{"formula": "Ir7Pt", "sg": "Fm-3m", "xc": "r²SCAN", "volume [Å³ per atom]": 14}
{"formula": "La2SeF4", "sg": "P42/mnm", "xc": "r²SCAN", "volume [Å³ per atom]": 17}
{"formula": "Ba2NiSb2", "sg": "C2/m", "xc": "r2SCAN+rVV10", "volume [Å³ per atom]": 32}
{"formula": "Cu2InSb", "sg": "R-3m", "xc": "PBEsol", "volume [Å³ per atom]": 19}
{"formula": "CrS2IO8", "sg": "C2/m", "xc": "r2SCAN+U", "volume [Å³ per atom]": 16}
{"formula": "HfSSe", "sg": "C2/m", "xc": "rVV10", "volume [Å³ per atom]": 24}
{"formula": "Am4CeN5", "sg": "R-3m", "xc": "r²SCAN", "volume [Å³ per atom]": 16}
{"formula": "Mg3Ag4In", "sg": "R-3m", "xc": "r²SCAN", "volume [Å³ per atom]": 18}
{"formula": "AsSe2", "sg": "P21", "xc": "rev-vdW-DF2", "volume [Å³ per atom]": 25}
{"formula": "Ga2La4Mg", "sg": "R-3m", "xc": "r²SCAN", "volume [Å³ per atom]": 30}
{"formula": "Al12Ca2Cu7", "sg": "P-3", "xc": "r²SCAN", "volume [Å³ per atom]": 16}
{"formula": "CeS6Sc3", "sg": "P2_1/m", "xc": "r²SCAN", "volume [Å³ per atom]": 21}
{"formula": "CoPtGeSi3", "sg": "R3m", "xc": "HSE06", "volume [Å³ per atom]": 15}
{"formula": "Al2InY", "sg": "P4/mmm", "xc": "r²SCAN", "volume [Å³ per atom]": 21}
{"formula": "Al2K2PuSb4", "sg": "C2/m", "xc": "r2SCAN+rVV10", "volume [Å³ per atom]": 32}
{"formula": "HfPdTi2", "sg": "P4mm", "xc": "r²SCAN", "volume [Å³ per atom]": 17}
{"formula": "Cl6HgSbV", "sg": "P312", "xc": "r2SCAN+U+rVV10", "volume [Å³ per atom]": 33}
{"formula": "Cu2HgS4Sn", "sg": "I-42m", "case": "-4.5% uniaxial deformation along [100]", "xc": "GAM", "volume [Å³ per atom]": 23}
{"formula": "InNb2Ni2", "sg": "P4/mbm", "xc": "r²SCAN", "volume [Å³ per atom]": 15}
{"formula": "CrV5", "sg": "Cmmm", "xc": "r2SCAN-L", "volume [Å³ per atom]": 13}
{"formula": "Ca2In4Sn3", "sg": "C2/m", "xc": "r²SCAN", "volume [Å³ per atom]": 27}
{"formula": "perovskite-type BRh3Sc", "xc": "r²SCAN", "volume [Å³ per atom]": 14, "measured": "volume 13.56 Å³/atom (diffraction)"}
{"formula": "Pd4Zn3In2", "sg": "C2/m", "xc": "r²SCAN", "volume [Å³ per atom]": 16}
{"formula": "NiVP2", "sg": "P63/mmc", "xc": "HSE06", "volume [Å³ per atom]": 13}
{"formula": "galena (PbS)", "sg": "Fm-3m", "xc": "r2SCAN+rVV10", "volume [Å³ per atom]": 26, "measured": "volume 25.86 Å³/atom (120 K, diffraction)"}
{"formula": "GeN6Ti2W", "sg": "Pc", "xc": "r²SCAN", "volume [Å³ per atom]": 12}
{"formula": "Au3Mg4Sr2Zn", "sg": "P-4m2", "xc": "r²SCAN", "volume [Å³ per atom]": 24}
{"formula": "Cs2Tl3InBr6", "sg": "C2/m", "xc": "r2SCAN+rVV10", "volume [Å³ per atom]": 39}
{"formula": "ordered Pd2Te0.5S0.5", "sg": "P-6m2", "case": "(1+1) SL", "xc": "LDA", "volume [Å³ per atom]": 17}
{"formula": "Li2MnSn2Ta4S9", "sg": "R3m", "xc": "r2SCAN+rVV10", "volume [Å³ per atom]": 18}
{"formula": "Ir2NiSi2", "sg": "P3m1", "xc": "PBEsol", "volume [Å³ per atom]": 15}
{"formula": "Al3Pd2Sc", "sg": "P6/mmm", "xc": "HSE06", "volume [Å³ per atom]": 17}